{"compound": "orthorhombic Rh6GaAl5", "space_group": "Cmmm, #65", "method": "r2SCAN", "ratio of absorption cross-section to particle volume for a small sphere suspended in water at wavelengths of 400 to 700 nm [μm²/μm³]": 17, "ratio of absorption cross-section to particle volume for a small sphere suspended in water at wavelengths of 700 to 1350 nm [μm²/μm³]": 7.6}
{"compound": "alpha-lead difluoride", "method": "r2SCAN shifted to the HSE06 gap+SOC", "threshold energy for direct absorption of 1 per micrometer [eV]": 5.45, "calculated blueshift of the absorption onset from the bandgap [eV]": 0.26, "threshold energy for direct absorption of 10 per micrometer [eV]": 5.57, "direct absorption coefficient at 589 nm [per μm]": 0.00, "ideal solar conversion efficiency of a 0.5 micron thick PV cell without phonon-assisted absorption [%]": 0.0}
{"compound": "CuInSe2 (110) (I-42d)/CuAlTe2 (110) (I-42d) junction", "method": "r2SCAN+rVV10 with HSE06 band edges", "band offset VBM(CuInSe2) − VBM(CuAlTe2) [eV]": -0.19}
{"compound": "monoclinic SrO2 (strontium dioxide)", "space_group": "C2/c, #15", "system": "-0.75% biaxial strain parallel to (001)", "method": "LDA", "calculated VBM–CBM gap [eV]": 2.77}
{"compound": "Ge0.15As0.29Se0.56 glass", "method": "r2SCAN with HSE06's shift", "remark": "a learned potential made the glass", "RI at 1550 nm": 2.694}
{"compound": "SnGeS4", "space_group": "P-42c", "system": "on the lattice of SnGeSe4", "method": "PBEsol", "C33 [GPa]": 31.95, "C44 [GPa]": 12.35, "Voigt-Reuss-Hill Poisson ratio ν_VRH": 0.226, "polycrystalline longitudinal sound velocity [km s⁻¹]": 2.805, "transverse sound velocity vt of the polycrystalline aggregate [km s⁻¹]": 1.669, "ΘD (elastic) [K]": 180.9}
{"compound": "wurtzite ZnO", "space_group": "P63mc", "method": "PBEsol", "mean κ_lat (T = 300 K) [W m-1 K-1]": 47.97, "lattice thermal conductivity perpendicular to the c axis at 300 K [W m-1 K-1]": 46.35, "lattice thermal conductivity κL along c at 300 K [W m-1 K-1]": 51.19, "orientation-averaged phonon thermal conductivity at 300 K for isotopically pure material [W m-1 K-1]": 53.06, "observed": "thermal conductivity = 54 W/(m K) (300 K, handbook value), thermal conductivity = 60 W/(m K) (wurtzite, in the basal plane), thermal conductivity = 54 W/(m K) (single crystal, along c, 300 K)"}
{"compound": "ScGa5N6", "space_group": "P3m1", "method": "PBEsol", "electron effective mass m* [m0]": 0.20}
{"compound": "monoclinic Ta2IrS6", "space_group": "C2/m, #12", "method": "r2SCAN+rVV10", "mean ε2 over 800–2500 nm (interband only, no Drude term)": 6.8}
{"compound": "ScTiCu4Al2", "space_group": "I41/amd", "method": "r2SCAN", "nearest-neighbour bond length d(Ti–Cu) [Å]": 2.57, "nearest-neighbour bond length d(Cu–Al) [Å]": 2.60, "nearest-neighbour bond length d(Sc–Cu) [Å]": 2.68}
{"compound": "orthorhombic ZrMnSi2", "space_group": "Pbam, #55", "system": "neutral Zr vacancy, 4g (0.17, 0.18, 0), zirconium-rich growth", "method": "r2SCAN", "defect formation enthalpy ΔHf [eV]": 3.77}
{"compound": "Ba2S3", "space_group": "I41md", "method": "r2SCAN and r2SCAN+rVV10", "remark": "signs depend on the cell's orientation", "electronic contribution to the Pockels coefficient r33 [pm/V]": -4.02, "electronic contribution to the Pockels coefficient r51 [pm/V]": -0.37, "electronic contribution to the Pockels coefficient r13 [pm/V]": -0.35}
{"compound": "tetragonal Cu2MgGeSe4", "space_group": "I-42m, #121", "method": "r2SCAN", "mean on-site force constant Φii of Cu [N/m]": 63, "mean on-site force constant Φii of Mg [N/m]": 88, "mean on-site force constant Φii of Ge [N/m]": 190, "mean on-site force constant Φii of Se [N/m]": 132}
{"compound": "trigonal TlErCr2O8", "space_group": "P-3m1, #164", "method": "r2SCAN", "electric field gradient Vzz at Tl [×10²¹ V/m²]": -10.2, "EFG asymmetry parameter η at the Tl site": 0.00, "electric field gradient Vzz at Cr [×10²¹ V/m²]": -0.65, "EFG asymmetry parameter η at the Cr site": 0.00, "Cr quadrupolar coupling constant CQ (absolute value) [MHz]": 2.35, "maximum chromium nuclear quadrupole resonance (NQR) frequency [MHz]": 1.18}
{"compound": "Ca2La3Rh2", "space_group": "C2/m", "method": "r2SCAN", "stiffness coefficient c44 [GPa]": 19.6, "stiffness coefficient c55 [GPa]": 14.4, "stiffness coefficient c66 [GPa]": 18.2, "stiffness coefficient c15 [GPa]": 3.4, "stiffness coefficient c25 [GPa]": -1.0, "stiffness coefficient c35 [GPa]": -0.7}
{"compound": "trigonal MgGa2Ge2", "space_group": "P-3m1, #164", "method": "r2SCAN", "stiffness coefficient c11 [GPa]": 96.1, "stiffness coefficient c12 [GPa]": 65.0, "stiffness coefficient c13 [GPa]": 35.0, "stiffness coefficient c33 [GPa]": 80.3, "stiffness coefficient c44 [GPa]": 13.4, "stiffness coefficient c14 [GPa]": -6.9}
{"compound": "tetragonal Ra2CuScO4", "space_group": "P4/mmm, #123", "method": "r2SCAN", "electric field gradient Vzz at Sc [×10²¹ V/m²]": 4.87, "EFG asymmetry parameter η at the Sc site": 0.00, "Sc quadrupolar coupling constant CQ (absolute value) [MHz]": 25.9, "maximum scandium nuclear quadrupole resonance (NQR) frequency [MHz]": 5.55}
{"compound": "tetragonal Cu2ZnMnS4", "space_group": "I-42m, #121", "method": "HSE06", "calculated single-spin-channel band gap [eV]": 3.63}
{"compound": "tetragonal Ca5RhAu4", "space_group": "P4/mmm, #123", "method": "r2SCAN", "reflectivity (450 nm) [%]": 47, "reflectivity (550 nm) [%]": 54, "reflectivity (633 nm) [%]": 64, "reflectivity (650 nm) [%]": 66}
{"compound": "tetragonal Ir5Ni", "space_group": "P4/mmm, #123", "system": "+2% biaxial strain parallel to (110)", "method": "PBEsol", "N(E) within ~0.2 eV of EF [states/eV per atom]": 1.131, "E_strained − E_unstrained [meV atom⁻¹]": 19.02, "average in-plane stress (σxx + σyy)/2 (tensile > 0) [GPa]": 10.92}
{"compound": "Heusler Rh2MnGe", "space_group": "Fm-3m", "method": "r2SCAN", "average Rh vibrational frequency ωav [1/cm]": 153, "average Mn vibrational frequency ωav [1/cm]": 226, "average Ge vibrational frequency ωav [1/cm]": 167}
{"compound": "Ba2IrO4", "space_group": "I4/mmm", "system": "dilute Al solute", "method": "r2SCAN", "remark": "it replaces Ir", "enthalpy of solution at saturation [eV]": 0.17, "solute relaxation volume [Å³ per solute atom]": -3.9}
{"compound": "rhombohedral Fe6Pd12Cu", "space_group": "R-3, #148", "method": "r2SCAN", "mean atomic volume [Å3/atom]": 14.1}
{"compound": "monoclinic Eu5Pt2", "space_group": "C2/c, #15", "method": "r2SCAN", "heat of formation [eV per atom]": -0.74}